monoclinic LaCoAl11 (C2/m, No. 12)
functional: DFT (r2SCAN)
L* value: 88
CIELAB a*: 0.00
b* value: 2
C*_ab: 2

tetragonal BiAlO3 (P4mm, No. 99), under 20 GPa pressure
functional: WC
calculated minimum direct band gap: 2.001 eV

orthorhombic KTlBr4 (Pnna, No. 52)
functional: r2SCANh
volume: 37 Å³ per atom

rhombohedral HgCdTeSe (R3m, No. 160)
functional: r2SCAN+rVV10
400–700 nm absorption cross section per volume of a sphere in water in the small-particle limit: 9.0 μm²/μm³
700–1350 nm absorption cross section per volume of a sphere in water in the small-particle limit: 1.9 μm²/μm³

tetragonal BaZn2AlSn (I4mm, No. 107)
functional: DFT (r2SCAN)
electronic density of states N(E_F) with SO coupling: 0.34 per eV per atom

ZrMoSi2C4 (P3m1), P3m1 order with 40% unlike pairs
functional: DFT-PBEsol
volume: 12 Å³ per atom

C30H28N2NiS4 (P-1)
functional: r2SCAN + spin-orbit coupling
r2SCAN+SOC band gap: 1.89 eV

Y2VO4(AsO4) (I-4m2), holes
functional: r2SCAN + spin-orbit coupling
thermopower at 300 K for a doping level of 1e+18 cm⁻³: 713 μV/K
thermopower at 300 K for a doping level of 1e+19 cm⁻³: 515 μV/K
thermopower at 300 K for a doping level of 1e+20 cm⁻³: 319 μV/K
thermopower at 300 K for a doping level of 1e+21 cm⁻³: 149 μV/K

cubic La3ScO6 (Ia-3, No. 206)
functional: DFT (r2SCAN)
shear modulus G: 46.3 GPa
modulus of elasticity in tension: 124 GPa

film of ScAl3(111) [Pm-3m] on InF3(01-12) [R-3c]
functional: r2SCAN+rVV10 with HSE06 band edges
remark: this method failed a lab check: a barrier's change between two metals on one substrate
Schottky barrier to the conduction band: 0.135 eV
Schottky barrier to the valence band: 6.30 eV

hexagonal Zr3PtAl3Si2 (P-62m, No. 189)
functional: DFT (r2SCAN)
DOS at E_F: 0.62 per eV per atom

Rb3H6TeO6Cl3 (R-3c)
functional: DFT (r2SCAN)
hull distance: 0.0 meV per atom
E_coh: 3.49 eV atom⁻¹
crystal density: 3.03 g/cm³
heat of formation with spin-orbit effects included: -1.406 eV atom⁻¹

tetragonal CO2 (P42/mnm, No. 136)
functional: DFT (LDA)
remark: without LO-TO splitting
ω_max(Γ): 2389 cm-1
lab value: CO2 (alpha-CO2 (cubic), Pa-3): highest zone-centre phonon 2344 cm⁻¹ (film, 65 K, infrared transmission spectroscopy)

orthorhombic MgFeO2 (Fddd, No. 70)
functional: r2SCAN+U
crystal density: 4.77 g/cm³
energy relative to the most stable decomposition products: 19 meV per atom

LaRh2(100) [Fd-3m]/AgAuF4(100) [I4/mcm] stack
functional: r2SCAN+rVV10
remark: this method failed a lab check: work of separation
work per unit area to separate the interface into two free surfaces: 2.76 J/m2

trigonal Ga2Al2P3Sb (P3m1, No. 156)
functional: DFT (r2SCAN)
calculated minimum direct band gap: 0.194 eV

triclinic C14H14Cl2N2OZn (P-1, No. 2)
functional: hybrid DFT (HSE06)
calculated bandgap: 2.6 eV

orthorhombic NiTiVS4 (Imma, No. 74)
functional: DFT (r2SCAN)
N_3d(E_F) of Ni in states/(eV·Ni atom): 0.88
N_3d(E_F) of Ti in states/(eV·Ti atom): 0.30
N_3d(E_F) of V in states/(eV·V atom): 0.65
N_3p(E_F) of S in states/(eV·S atom): 0.094

PtTe2/single-layer WSSe (Se side down) contact
functional: r2SCAN+rVV10
unrelaxed W_sep: 0.281 J/m2
interfacial spacing: 3.57 Å
contact work function: 4.39 eV
change in E_vac after adding the 2D layer: 0.666 eV

monoclinic CrTiTe4 (C2/m, No. 12)
functional: r2SCAN+rVV10
area-normalized exfoliation energy: 21.77 meV/Å²

hexagonal YPtP (P-6m2, No. 187)
functional: DFT (r2SCAN)
superconducting gap Δ: 0.046 meV
London magnetic penetration depth: 55 nm
coherence length: 1900 nm
Sommerfeld constant γ including the electron-phonon factor (1 + λ): 3.5 mJ/(K² mol of formula units)
density of states at the Fermi level for both spins: 0.36 per eV per atom
ħω_p: 4.2 eV

bradleyite (Na3Mg(CO3)(PO4)), electrons
functional: HSE06 + spin-orbit coupling
thermopower at 300 K for a doping level of 1e+18 cm⁻³: -428 μV/K
thermopower at 300 K for a doping level of 1e+19 cm⁻³: -235 μV/K
thermopower at 300 K for a doping level of 1e+20 cm⁻³: -81 μV/K

hexagonal HfNiPdAl (P63mc, No. 186)
functional: DFT (r2SCAN)
number of 5d electrons per hafnium atom in filled states: 2.9
barycentre of the filled part of the Hf 5d band referenced to the Fermi energy: -2.55 eV
number of 3d electrons per nickel atom in filled states: 8.8
barycentre of the filled part of the Ni 3d band referenced to the Fermi energy: -1.98 eV
number of 4d electrons per palladium atom in filled states: 9.2
barycentre of the filled part of the Pd 4d band referenced to the Fermi energy: -4.09 eV

monoclinic Cu3GaAl2Se6 (C2, No. 5), self-trapped electron
functional: DFT (r2SCAN)
remark: no self-trapped carrier was found
E_ST: 0.00 eV